First-principles data

* Li4Ni (I4/mmm, tetragonal): DFT (r2SCAN) calculated E_gap 0.00 eV
* CaMg10Ag2 (Fmmm, orthorhombic): DFT (r2SCAN) calculated E_gap 0.00 eV
* Ti8Tl4CN3 (P-3m1): DFT (r2SCAN) calculated E_gap 0.00 eV
* CaMn2NP (Cmcm): hybrid DFT (HSE06) calculated E_gap 0.00 eV
* Ba2MgS3 (Pnma): hybrid DFT (HSE06) calculated E_gap 3.23 eV
* FeSc2AlO6 (R3, rhombohedral): hybrid DFT (HSE06) calculated E_gap 3.90 eV
* tetragonal TlInSe2 (I4/mcm, tetragonal), on the r2SCAN+rVV10 structure: r2SCAN with spin-orbit coupling calculated E_gap 0.73 eV; vs lab value: band gap 1.1 eV
* PtAu2 (I4/mmm, tetragonal): DFT (r2SCAN) calculated E_gap 0.00 eV
* Co2PtPdCuSi (P-4m2), 4 + 4 superlattice: DFT-PBEsol calculated E_gap 0.00 eV
* CuAs2O6 (C2/c, monoclinic): hybrid DFT (HSE06) calculated E_gap 3.59 eV
* Yb2O2(CO3) (Cmcm): hybrid DFT (HSE06) calculated E_gap 4.63 eV
* Mg8SSe7 (P3m1): hybrid DFT (HSE06) calculated E_gap 3.72 eV
* Ag2MgPdF6 (C2/m): hybrid DFT (HSE06) calculated E_gap 3.21 eV
* Au2ZnSb (C2/m, monoclinic): DFT (r2SCAN) calculated E_gap 0.00 eV
* Tl2PbMo2O8 (R-3m, rhombohedral): r2SCAN+rVV10 calculated E_gap 3.46 eV
* BaIn2O4 (Pnma, orthorhombic): hybrid DFT (HSE06) calculated E_gap 3.36 eV; vs lab value: BaIn2O4 (monoclinic, P21/c): band gap 2.8 eV (powder, diffuse reflectance)
* BaSrNbWO6 (F-43m, cubic): hybrid DFT (HSE06) calculated E_gap 0.24 eV
* HfZrTiTeO5 (P1, triclinic): HSE06+D3(BJ) calculated E_gap 2.65 eV
* CaAsO2Br (P2_1/m, monoclinic): DFT (r2SCAN) calculated E_gap 3.77 eV
* Ni8P (I4/mmm): hybrid DFT (HSE06) calculated E_gap 0.00 eV
* Cr0.062Mo0.938Te2 (P6_3/mmc, hexagonal), random substitutional alloy: hybrid DFT (HSE06) calculated E_gap 0.85 eV
* (100)-oriented Ti5Si surface (Cmmm, orthorhombic), 7.8 Å film: HISS calculated E_gap 0.00 eV
* Y8NiSe3S4 (R-3m, rhombohedral): hybrid DFT (HSE06) calculated E_gap 0.00 eV
* TlErGeBr6 (P312, trigonal): hybrid DFT (HSE06) (remark: 4f levels left out) calculated E_gap 3.95 eV